{"formula": "CrHO₈Se₃", "sg": "No. 62", "xc": "r2SCAN+U shifted to the HSE06 gap", "absorption threshold for vertical transitions at α = 1 μm⁻¹ [eV]": 4.85, "calculated onset energy in excess of the band gap Eg [eV]": 0.21, "absorption threshold for vertical transitions at α = 10 μm⁻¹ [eV]": 5.40, "direct absorption coefficient at 589 nm [per μm]": 0.00, "ideal solar cell efficiency for a 0.5 μm thick absorber with direct absorption only [%]": 0.0}
{"formula": "O₃SiZn", "sg": "No. 160", "xc": "HSE", "calculated direct gap Eg,dir [eV]": 4.445}
{"formula": "HgNi", "sg": "No. 221", "case": "-2.25% biaxial strain in the (001) plane, other dimensions held", "xc": "HISS", "lowest zone-centre optic mode frequency (negative when imaginary) [cm^-1]": 204.5}
{"formula": "Ba₂Ir₃O₁₀", "sg": "No. 12", "xc": "r²SCAN", "log-log slope of magnetic moment versus volume": 0.93, "bulk modulus B [GPa]": 129}
{"formula": "BaCeFeO₆Sr", "sg": "No. 216", "xc": "WC", "electronic density of states near the Fermi level (within about 0.2 eV) [states/eV per atom]": 0.482, "spin polarization around the Fermi energy [%]": -100, "largest single-site spin moment (m_max) [μB]": 1.691}
{"formula": "CaGe₃Ir₆Si", "sg": "No. 187", "xc": "r²SCAN", "remark": "metallic, and in good metals electrons carry most of the heat", "K/G": 2.22, "compressional wave velocity [km/s]": 5.08, "shear wave velocity [km/s]": 2.70, "vm [km/s]": 3.01, "Debye temperature (ΘD) [K]": 361, "amorphous limit of the lattice thermal conductivity [W m⁻¹ K⁻¹]": 0.94}
{"formula": "non-crystalline Ge–Sb–Te–Se (31 at.% Ge, 37 at.% Sb, 27 at.% Te and 5 at.% Se)", "xc": "r2SCAN with HSE06's shift", "remark": "a learned potential made the glass", "RI at 1550 nm": 5.133}
{"formula": "La2NiCu", "sg": "Amm2", "xc": "r²SCAN", "reflectance at a wavelength of 450 nm [%]": 53, "reflectance at a wavelength of 550 nm [%]": 55, "reflectance at a wavelength of 633 nm [%]": 59, "reflectance at a wavelength of 650 nm [%]": 59}
{"formula": "C₆H₁₁NO₄", "sg": "No. 5", "xc": "r2SCAN+rVV10", "avg. Bader vol. (C) [Å3]": 7.1, "avg. Bader vol. (H) [Å3]": 5.0, "avg. Bader vol. (O) [Å3]": 16.9, "avg. Bader vol. (N) [Å3]": 12.4}
{"formula": "O₁₂SnV₄", "sg": "No. 2", "xc": "HSE", "calculated direct band gap [eV]": 3.63}
{"formula": "Ga₄IrRu₃", "sg": "No. 47", "xc": "r²SCAN", "CIELAB lightness L*": 66, "colour parameter a*": -4, "yellowness (b*)": -9, "C* (CIELAB color)": 10}
{"formula": "ordered Hf₀.₅Zr₀.₅O₂", "sg": "No. 119", "case": "at 7.5 GPa", "xc": "r²SCAN", "length of lattice vector a [angstrom]": 3.962, "lattice parameter c [angstrom]": 10.39, "D_calc [g/cm3]": 6.795, "mean nearest-neighbour (NN) spacing [angstrom]": 2.039, "shortest Hf–neighbor distance in the first coordination shell [angstrom]": 2.034, "volumetric strain [%]": -3.606}
{"formula": "As₂S₃Se₃Sn₃", "sg": "No. 1", "xc": "GGA-PBEsol", "average distance between each Se atom and its closest neighbour [angstrom]": 2.458}
{"formula": "ordered InBr₀.₂Cl₀.₈", "sg": "No. 87", "xc": "r2SCAN+rVV10", "energy above the ground-state hull [meV/atom]": 85, "cohesive energy (E_coh) [eV per atom]": 2.87, "D_calc [g/cm3]": 4.15}
{"formula": "h-FeO₃Y", "sg": "No. 185", "xc": "r²SCAN", "E(trial's own order) − E(lowest order found, collinear or not) [meV per magnetic atom]": 2.9, "frozen-geometry noncollinear (NCL) energy gain [meV per magnetic atom]": 14.7, "relative spin angle θ for the closest neighbors that are not collinear [deg]": 120, "noncollinear (NCL) energy gain ΔE vs. the lowest collinear (CL) state [meV per magnetic atom]": 2.9, "noncoplanar stabilization energy relative to the most stable coplanar or collinear spin configuration [meV per magnetic atom]": 0.0, "energy of the FM state above the lowest magnetic order (collinear or noncollinear) [meV per magnetic atom]": 207}
{"formula": "Ag₂ScZn₆", "sg": "No. 71", "xc": "r²SCAN", "interband contribution to ε2 at 3 eV": 11, "interband contribution to ε2 at 5 eV": 5.8}
{"formula": "ordered MgGe₀.₅Si₀.₅N₂", "sg": "No. 31", "xc": "r²SCAN", "electron density-of-states effective mass [mₑ]": 0.32, "effective density of states in the conduction band at 300 K [cm⁻³]": 4.5e+18, "energy difference between the first and second conduction bands [eV]": 1.61, "hole effective mass mh* [mₑ]": 1.6, "valence-band density-of-states effective mass [mₑ]": 4.5, "effective DOS Nv (T = 300 K) [cm⁻³]": 2.4e+20}
{"formula": "Ba4Pd2Cu", "sg": "Cm", "xc": "r²SCAN", "plasma frequency ωp [eV]": 1.87, "root mean square (RMS) electron velocity on the Fermi surface [×10⁵ m/s]": 3.07, "ρ0λ product [×10⁻¹⁶ Ω m²]": 46.6, "minimum plasma frequency [eV]": 1.49, "ħω_p (max) [eV]": 2.23, "ρλ along the most favorable axis [×10⁻¹⁶ Ω m²]": 34.6}
{"formula": "β-Ga₂O₃–β-Al₀.₇₅In₀.₂₅GaO₃ heterointerface, pseudomorphic on β-In₀.₂₅Ga₁.₇₅O₃(010)", "xc": "a dielectric-dependent hybrid + SOC", "CBM of β-Al₀.₇₅In₀.₂₅GaO₃ relative to β-Ga₂O₃ [eV]": 0.521, "calculated Eg(β-Ga₂O₃) [eV]": 4.86, "calculated Eg(β-Al₀.₇₅In₀.₂₅GaO₃) [eV]": 5.39}
{"formula": "CuSbF7", "sg": "Imma", "xc": "r2SCAN and HSE06", "high-frequency dielectric constant ε∞": 1.97, "vibrational part of the static dielectric constant": 2.26, "n": 1.40, "optical anisotropy Δn": 0.045, "sub-bandgap reflectance": 0.028, "αel [Å³ per formula unit]": 8.23}
{"formula": "AlCuHg₂Te₄", "sg": "No. 31", "xc": "r²SCAN", "D_calc [g/cm3]": 6.67, "ΔE vs. competing phases [meV/atom]": 9, "cohesive energy (E_coh) [eV per atom]": 2.49}
{"formula": "KNa2VF6", "sg": "P21/c", "xc": "r2SCAN+U shifted to the HSE06 gap", "refractive index at 589 nm nearly normal to the ab plane": 1.41, "index of refraction for b-polarized light (589 nm)": 1.41, "n (λ = 589 nm, E at 4° to a)": 1.42}
{"formula": "fluorite CaF₂", "case": "pair made of a native F interstitial and an O substitutional on F", "xc": "r²SCAN", "remark": "O_F–F_i(+2) has rearranged away from the named sites; the host may rearrange around O_F(+2)", "E_bind for O_{F}²⁺ + Fᵢ⁰ → (O_{F}–Fᵢ)²⁺ (> 0 is attractive) [eV]": 1.19}
{"formula": "Ba2BiInS5", "sg": "Cmc21", "xc": "r2SCAN + SOC", "Seebeck coefficient Sa of the undoped material at 900 K [μV/K]": -479, "Seebeck tensor component Scc at 900 K without doping [μV/K]": 818}
{"formula": "vacancy-ordered double perovskite Cl₆K₂Pd", "xc": "r²SCAN", "K/G": 1.88, "compressional wave velocity [km/s]": 3.27, "shear wave velocity [km/s]": 1.82, "vm [km/s]": 2.03, "Debye temperature (ΘD) [K]": 204, "amorphous limit of the lattice thermal conductivity [W m⁻¹ K⁻¹]": 0.44}
{"formula": "Ir₃RuY₄", "sg": "No. 139", "xc": "r²SCAN", "remark": "metallic, and in good metals electrons carry most of the heat", "K/G": 2.64, "compressional wave velocity [km/s]": 4.34, "shear wave velocity [km/s]": 2.18, "vm [km/s]": 2.44, "Debye temperature (ΘD) [K]": 269, "amorphous limit of the lattice thermal conductivity [W m⁻¹ K⁻¹]": 0.66}
{"formula": "Bi₄Ir₆O₁₉", "sg": "No. 197", "xc": "r²SCAN", "remark": "may be too low, without LO-TO splitting", "maximum phonon frequency [cm^-1]": 752}
{"formula": "BiInSe₂", "sg": "No. 166", "xc": "r2SCAN+rVV10", "reflectance at a wavelength of 450 nm [%]": 51, "reflectance at a wavelength of 550 nm [%]": 69, "reflectance at a wavelength of 633 nm [%]": 67, "reflectance at a wavelength of 650 nm [%]": 66}
{"formula": "Cl₇Hg₂K₃", "sg": "No. 139", "xc": "r2SCAN+rVV10", "avg. Bader vol. (K) [Å3]": 23.7, "avg. Bader vol. (Hg) [Å3]": 18.7, "avg. Bader vol. (Cl) [Å3]": 33.4}
{"formula": "Fe₂MoP₁₂", "sg": "No. 60", "xc": "r²SCAN", "mean atomic volume [Å³ per atom]": 14.4, "expt.": "volume 14.39 Å³/atom (diffraction)"}
{"formula": "Al₃Ga₂SnSr₅", "sg": "No. 187", "xc": "r²SCAN", "g(EF) [per eV per atom]": 0.37}
{"formula": "Cu₂PtSn₄", "sg": "No. 166", "xc": "r²SCAN", "E_f [eV per atom]": -0.14}